According to DFT (PBEsol), SrPdBi2O6 [R3] (remark: doubtful) has a direction-averaged optical dielectric constant of 7.960 and a directionally averaged long-wavelength refractive index of 2.821.
At the r2SCAN meta-GGA level, AuCs<sub>4</sub>IBrCl [P2/m] shows a direction-averaged optical dielectric constant of 2.725 and a directionally averaged long-wavelength refractive index of 1.651.
According to DFT (PBEsol), Al<sub>2</sub>GaAs<sub>2</sub>Sb [Imm2] (remark: doubtful) has a direction-averaged optical dielectric constant of 11.98, an average lattice thermal conductivity at 300 K of 27.76 W/(m·K), a κ<sub>l</sub>,avg (300 K, no isotope scattering) of 28.14 W/(m·K) and a directionally averaged long-wavelength refractive index of 3.461.
According to DFT (PBEsol), ZrGe2C3 [Imm2] (remark: doubtful) has a direction-averaged optical dielectric constant of 12.06, an average lattice thermal conductivity at 300 K of 44.98 W/(m·K), a κ<sub>l</sub>,avg (300 K, no isotope scattering) of 59.07 W/(m·K) and a directionally averaged long-wavelength refractive index of 3.472.
According to EV93, monoclinic RbCs3HFBr2 [Pm] has a direction-averaged optical dielectric constant of 2.502 and a directionally averaged long-wavelength refractive index of 1.582.
At the DFT (PBEsol) level, ZnPb<sub>3</sub>S<sub>3</sub>Se [P3m1] shows a direction-averaged optical dielectric constant of 8.032 and a directionally averaged long-wavelength refractive index of 2.834.
According to EV93, the titanium fluoride TiF<sub>4</sub> [Fdd2] has a direction-averaged optical dielectric constant of 2.584 and a directionally averaged long-wavelength refractive index of 1.607.
According to DFT-LDA, zinc-blende BeSe [F-43m] has a direction-averaged optical dielectric constant of 6.115, a directionally averaged long-wavelength refractive index of 2.473 and an optical anisotropy Δn (n<sub>e</sub> − n<sub>o</sub>) of 0.000. Experiment gives it an electronic permittivity of 6.1.